Simulation summary

C14H15N3O5S2 (No. 1) by HSE06 hybrid DFT -> computed band gap 2.92 eV
La2PtCuSn4 (No. 38) by r2SCAN meta-GGA -> computed band gap 0.00 eV
Na4Sc3AsS8 (No. 166) by HSE06 hybrid DFT -> computed band gap 2.66 eV
Rb3FeS3 (No. 14) by HSE06 hybrid DFT -> computed band gap 2.89 eV
Y3ScGa2Se6 (No. 8), +1.6% biaxial strain in the (100) plane, other dimensions held by HISS -> computed band gap 0.00 eV
fluorite-type SrCl2 (Fm-3m), -2.4% biaxial strain in the (111) plane by HSE06 hybrid DFT -> computed band gap 6.54 eV [experiment: unstrained SrCl2 (Fm-3m): band gap = 7.5 eV (Cl K and L2)]
Pb3CdS4 (No. 123) by B3PW91 -> computed band gap 1.07 eV
La6CoBr10 (No. 2) by HSE06 hybrid DFT -> computed band gap 0.85 eV
Ag2CuTiO4 (No. 10) by r2SCAN+U -> computed band gap 1.47 eV
Ni3Au4 (No. 139) by PBEsol+DMFT -> computed band gap 0.00 eV
MgZn3Ge4As8 (No. 1), on the lattice of MgZn3Si4As8 by r2SCAN meta-GGA -> computed band gap 0.88 eV
ZnSiN2 (No. 160) by r2SCAN meta-GGA -> computed band gap 1.14 eV
Nb2Mo4Si5 (No. 72) by r2SCAN meta-GGA -> computed band gap 0.00 eV
Cs2NpO2(SO4)2 (No. 14) by HSE06 hybrid DFT -> computed band gap 3.45 eV
C10H8ClN (Pca21) by HSE06 hybrid DFT -> computed band gap 3.83 eV
TlMnAlF6 (No. 74) by r2SCAN+U -> computed band gap 3.61 eV
La3CeCu2O8 (Amm2), at 4 GPa by HSE06 hybrid DFT -> computed band gap 0.00 eV
NpN2 (No. 225) by r2SCAN meta-GGA -> computed band gap 0.00 eV
NbRu3 (I4/mmm), -3.6% uniaxial strain along [001] by HSE06 hybrid DFT -> computed band gap 0.00 eV [experiment: unstrained NbRu3 (phase not stated): band gap = 0 eV (a metal, no gap)]
TlNb(AsO4)2 (P-3m1) by HSE06 hybrid DFT -> computed band gap 3.85 eV
Ba4AgTa3O12 (No. 229) by HSE06 hybrid DFT -> computed band gap 2.32 eV
UZr2Se6 (No. 162) by HSE06 hybrid DFT -> computed band gap 1.72 eV
RbMnTiS3 (No. 2) by r2SCAN meta-GGA -> computed band gap 0.31 eV
C7H15ClN2O4 (No. 1) by r2SCAN+rVV10 -> computed band gap 5.22 eV